Calculated properties

rev-vdW-DF2 predicts that AlYTe3 (R3m) has a net magnetization of 0.00 μ_B/atom.

PBE (five facets) predicts that Al3Zr (L12) at Zr richness 0.8 has a share of {100} facets of 6.93 %, a fractional area of the dominant facet family of 93.1 %, an average work function of 4.36 eV and an averaged surface stress of 2.56 N/m.

r2SCAN gives Ni12Ti3Zr (P63/mmc) a ΔHf of -0.45 eV atom⁻¹.

In experiments on Zr2Si (I4/mcm), the density is 5.99 g/cm³. r2SCAN gives dizirconium silicide (Pnma) a mass density of 5.87 g/cm^3, an energy relative to competing phases of 122 meV atom⁻¹, an E_coh of 6.05 eV atom⁻¹ and a density of states at the Fermi energy of 0.73 per eV per atom.

r2SCAN predicts that Cu2TaRb5P4 (P21/c) has a mass density of 3.86 g/cm^3, an energy relative to competing phases of 38 meV atom⁻¹ and an E_coh of 3.24 eV atom⁻¹.

Measurements on unstrained Mg (P63/mmc) find a band gap of 0 eV (a metal, no gap). PBEsol predicts that alpha-magnesium ((10-10) biaxial strain, ε∥ = +4.5%, ε⊥ = 0) has a calculated electronic band gap of 0.00 eV.

r2SCAN predicts that PdCa2Ge2 (C2/m) has a net magnetization of 0.00 μ_B/atom.

r2SCAN predicts that CaPb3 (Pm-3m) has an electronic DOS at the Fermi energy normalised by its fuller-side mean of 0.47 and a mean DOS on the fuller side of the Fermi level of 0.55 per eV per atom.